Calculations on Sc4CuZnAl2 in R-3m with r²SCAN yield an ε′(633 nm) of -0.87 and an Im(ε) at 633 nm of 21.
Calculations on T2-MgAl₂C₂ with r²SCAN-L yield a mean ¹³C NMR chemical shielding of 130.7 ppm and a ¹³C chemical shielding spread among crystallographic sites of 0 ppm.
Calculations on Zr₀.₇₈Al₀.₂₂ amorphous alloy with r²SCAN (remark: a learned potential made the glass) yield a density ρ of 5.899 g/cm³, a mean coordination number of 12.23, an average bond length of 3.133 Å and a formation energy of -0.114 eV atom⁻¹.
Calculations on NaTbP₂S₆ in No. 2 with r²SCAN yield an atomic volume of 22.8 Å³/atom.
With r²SCAN, we obtain for GdNpPO in Pmc21 a conduction-band effective mass of 0.82 m0.
With r²SCAN, we obtain for VCuZnAl in No. 99 a shortest Cu–Al bond length of 2.56 Å, a shortest Cu–Zn bond length of 2.57 Å and a shortest V–V distance of 2.71 Å.
Calculations on Cd₆Te₄SSe in No. 8 with HSE yield a S–neighbour distance averaged over the 4 closest atoms of 2.570 Å and a Te–neighbour distance averaged over the 4 closest atoms of 2.838 Å.
Calculations on MgGaSn₄ in No. 14 with r²SCAN yield a formation energy per atom of 0.14 eV atom⁻¹.
Calculations on Pb₄H₆Cl₁₀Si₄ in No. 2 (uniaxial strain ε = -1.2% along [100]) with HSE06+D3(BJ) yield a conduction-band effective mass of 0.94 m0.
Calculations on C6H2CaO4S in Pbcm with r²SCAN+rVV10 yield a compression modulus of 52 GPa.
With r²SCAN, we obtain for YIrH5 in Immm an average volume of yttrium atoms by Bader partitioning of 13.8 Å³, an average volume of iridium atoms by Bader partitioning of 19.3 Å³ and an average volume of hydrogen atoms by Bader partitioning of 5.6 Å³.
With r²SCAN, we obtain for a neutral missing indium atom in Pt₅InP in No. 123 (indium chemical potential at its upper limit) a formation enthalpy of 2.51 eV.
Calculations on alpha-arsenic triselenide (uniaxial strain ε = -3% along [001]) with DFT-LDA (remark: doubtful: it relaxed to a cell whose proportions differ from the given one's by over 8%) yield an atomic volume of 22.8 Å³/atom. When unstrained As2Se3 (P21/c) is measured, the volume is 25.93 Å³/atom (diffraction).
With WC, we obtain for Cu₂In in No. 63 (pressurized to 4 GPa) a calculated band-gap energy of 0.00 eV.
With r²SCAN+rVV10, we obtain for NbRuWTe₆ in No. 4 a formation energy per atom of -0.32 eV atom⁻¹.
With r²SCAN+rVV10, we obtain for ordered In₀.₇₅Al₀.₂₅Sb in No. 215 a vibrational contribution to the free energy at 50 K of 24 meV/atom, a vibrational contribution to the free energy at 100 K of 18 meV/atom, a vibrational contribution to the free energy at 200 K of -8 meV/atom, a vibrational contribution to the free energy at 298 K of -45 meV/atom, a vibrational contribution to the free energy at 600 K of -203 meV/atom and a vibrational contribution to the free energy at 1000 K of -471 meV/atom.
Calculations on SrCaTeSe in P63mc with r²SCAN+rVV10 yield a density ρ of 4.44 g/cm³, a decomposition energy (negative if stable) of 62 meV/atom and an atomisation energy per atom of 4.47 eV atom⁻¹.
Calculations on potassium yttrium carbonate (KY(CO₃)₂) in No. 15 with HSE yield a calculated band-gap energy of 6.19 eV.
Calculations on BaCr2S4 in Pmmn with r²SCAN yield a vibrational contribution to the free energy at 50 K of 41 meV/atom, a vibrational contribution to the free energy at 100 K of 38 meV/atom, a vibrational contribution to the free energy at 200 K of 24 meV/atom, a vibrational contribution to the free energy at 298 K of 0.0 meV/atom, a vibrational contribution to the free energy at 600 K of -114 meV/atom and a vibrational contribution to the free energy at 1000 K of -324 meV/atom.
Calculations on silver-site nickel in Ag₂Zn₇ in No. 162 (1/6 substitution) with EV93 yield a mean density of states in a window of roughly ±0.4 eV centred on EF of 0.281 states/eV per atom.
Calculations on Li₂FeP₂O₇ in No. 15 with r²SCAN+U shifted to the HSE06 gap yield a direct optical absorption onset E_onset at 1 μm⁻¹ of 5.73 eV, a calculated absorption onset relative to the band gap of 1.42 eV, a direct optical absorption onset E_onset at 10 μm⁻¹ of 6.75 eV, a linear absorption coefficient (direct transitions, 589 nm) of 0.00 per μm and an ideal PCE at 0.5 μm absorber thickness (direct transitions only) of 0.0 %.
Calculations on Ca₅NbN₅ in No. 57 with r²SCAN yield a conduction-band effective mass of 0.45 m0.
With r²SCAN+rVV10, we obtain for Fm-3m MgO(100) on Im-3m Nb(100) (remark: this method missed its lab check) a bulk static εr of the film material along the surface normal of 9.38 and a bulk high-frequency dielectric constant of the film material along the film normal of 3.01.
With r²SCAN, we obtain for Gd₃NCl₆ in No. 2 an avg. on-site spring constant k of Gd of 160 N/m, an avg. on-site spring constant k of N of 200 N/m and an avg. on-site spring constant k of Cl of 65 N/m.
Calculations on Nb₂CuC in No. 166 (cell parameters taken from Nb₂AuC) with SevenNet-0 (machine-learned potential) (remark: without LO-TO splitting) yield a highest Γ-point phonon frequency of 502 cm⁻¹.
With WC, we obtain for a (001) surface slab of La₃Y₂Au₃ (≈11-Å-thick layer with the outermost Y substituted by Sc, indices in the ordered crystal's lattice basis) a mean density of states in a window of roughly ±0.2 eV centred on EF of 1.668 states/eV per atom.
Calculations on C₈H₈BrNO₄S in No. 2 with r²SCAN+rVV10 yield a shortest H–O bond length of 1.01 Å, a shortest H–N bond length of 1.02 Å, a shortest C–H bond length of 1.08 Å, a shortest C–O bond length of 1.23 Å, a shortest C–C distance of 1.39 Å and a shortest O–S bond length of 1.44 Å.
With r²SCAN, we obtain for SrNiPd₂Ga₄ in No. 166 a shortest Ni–Ga bond length of 2.52 Å, a shortest Pd–Ga bond length of 2.55 Å and a shortest Sr–Ga bond length of 3.23 Å.
Calculations on Ba3InS4Cl in I4/mcm with rev-vdW-DF2 yield a calculated band-gap energy of 2.75 eV.
Calculations on Ni₉GaSi₂ in No. 123 with r²SCAN yield a main component Vzz of the EFG tensor at Ga of 0.64 ×10²¹ V/m², an asymmetry parameter of the electric field gradient at Ga of 0.00, a magnitude of CQ(Ga) of 2.66 MHz, a highest-frequency Ga NQR line of 1.33 MHz, a main component Vzz of the EFG tensor at Si of -0.16 ×10²¹ V/m² and an asymmetry parameter of the electric field gradient at Si of 0.00.
Calculations on LaGeF7 in P21/c with r²SCAN yield an energy spacing of the two uppermost valence bands of 0.00 eV.
With r²SCAN, we obtain for CuCr₅Se₈ in No. 216 a formation energy per atom of -0.76 eV atom⁻¹.